## alpha-bismuth oxide
DFT (PBEsol) results
atomic volume: 16.2 Å^3/atom
experiment: volume 16.51 Å³/atom (diffraction)

## SrV<sub>2</sub>O<sub>4</sub> (space group Pmmn, #59)
DFT (r2SCAN) results
antiferromagnetic transition temperature: 151 K
T<sub>MFA</sub>: 309 K
magnon band width: 142 meV
lowest magnon velocity: 4.8 km/s

## Al2(HPO3)3 (space group P63/m)
DFT (r2SCAN) results
one-dimensional r.m.s. amplitude of vibration of aluminum atoms at 0 K: 0.047 Å
one-dimensional r.m.s. amplitude of vibration of hydrogen atoms at 0 K: 0.128 Å
one-dimensional r.m.s. amplitude of vibration of phosphorus atoms at 0 K: 0.042 Å
one-dimensional r.m.s. amplitude of vibration of oxygen atoms at 0 K: 0.059 Å

## GeI<sub>2</sub>Cl<sub>2</sub>(111) (space group C2/c, #15)
r2SCAN+rVV10 results
E<sub>surf</sub>: 0.09 J/m²

## MoNi<sub>2</sub>Ir (space group Pnma, #62)
DFT (r2SCAN) results
C<sub>abs</sub>/V of a small sphere in water (400–700 nm): 6.4 μm²/μm³
C<sub>abs</sub>/V of a small sphere in water (700–1350 nm): 2.8 μm²/μm³

## inverse spinel zinc orthostannate (space group Imma, #74), Al-for-Zn substitution (Al<sub>Zn</sub>), 4c site (0.25, 0.25, 0.25), most favorable growth conditions for this defect
r2SCAN with HSE06 band edges results
remark: further charges may be stable
ΔH<sub>f</sub> (E<sub>F</sub> = E<sub>VBM</sub> + E<sub>g</sub>/2): -0.91 eV

## X1 phase yttrium orthosilicate, Si self-interstitial (Si<sub>i</sub>)
r2SCAN with HSE06 band edges results
remark: further charges may be stable
spectral width of the emission at T = 300 K (h⁺ capture, initial q = -2): 0.64 eV

## La<sub>6</sub>Co<sub>2</sub>Pt (space group P-31m, #162)
HISS results
atomic volume: 33.9 Å^3/atom

## Li<sub>2</sub>YAsO (space group P4/mmm, #123)
DFT (r2SCAN) results
unsigned quadrupole coupling constant (QCC) of O: 1.16 MHz
highest ν<sub>NQR</sub>(O): 0.349 MHz

## GaAlSe<sub>3</sub> (space group Cmc2<sub>1</sub>, #36)
r2SCAN+rVV10 results
calculated rate of change of the minimum vertical gap with the natural logarithm of volume: 3.46 eV
hydrostatic bulk modulus: 31.9 GPa

## ZrTiAg<sub>2</sub>Cu<sub>2</sub>In<sub>2</sub> (space group P-4m2, #115)
DFT (PBEsol) results
bulk elastic modulus: 126 GPa

## Cu6Sn5 (space group C2/c)
DFT (r2SCAN) results
maximum phonon frequency: 227 cm^-1
average phonon frequency ⟨ω⟩: 125 cm^-1
Debye temperature Θ<sub>D</sub> based on the mean phonon frequency ⟨ω⟩: 240 K
largest gap in the phonon spectrum: 0 cm^-1
zero-point vibrational energy: 23.3 meV per atom
specific heat c<sub>v</sub> at 298 K: 0.272 J/(g K)